formula, symmetry, case, method, result, experiment
HfP2, Pnma, "(210) face, outermost layer Hf, subsurface 2 P", r²SCAN, average surface stress (fxx + fyy)/2 (positive in tension) 1.5 N/m, -
Cs2HgNp3S8, R3m, -, r²SCAN+rVV10, atomic volume 33.0 Å³ per atom, -
CaFe2As2, I4/mmm, (103) surface, r²SCAN, vacuum work function 3.99 eV, "CaFe2As2 (122-type iron arsenide, I4/mmm): work function = 2.7 eV ((001) face, photoemission spectroscopy)"
hexagonal MoTe2, -, -, r²SCAN+rVV10, bulk modulus 40 GPa, "bulk modulus = 39.41 GPa (powder, synchrotron X-ray diffraction in a diamond anvil cell)"
TiZr2HfN2, Amm2, -, r²SCAN, formation energy from the elements -1.37 eV per atom, -
ZnBaBO3F, P-6, +3% equibiaxial strain in (11-20), GGA-PBEsol, minimum optical phonon frequency ω_min at the Γ point (imaginary modes negative) 97.04 cm⁻¹; mean electronic dielectric constant ε∞ 3.089; directionally averaged long-wavelength refractive index 1.758, -
"AlPSb (Sb fraction 0.5625)–GaAs heterointerface, pseudomorphic on GaAs(001)", -, -, HSE06+SOC, calculated energy gap of the first layer 1.027 eV; calculated energy gap of the second layer 1.304 eV, -
Sn5GaMn6Zr, P-6m2, -, r²SCAN, density of states at the Fermi level with spin-orbit coupling 0.56 per eV per atom, -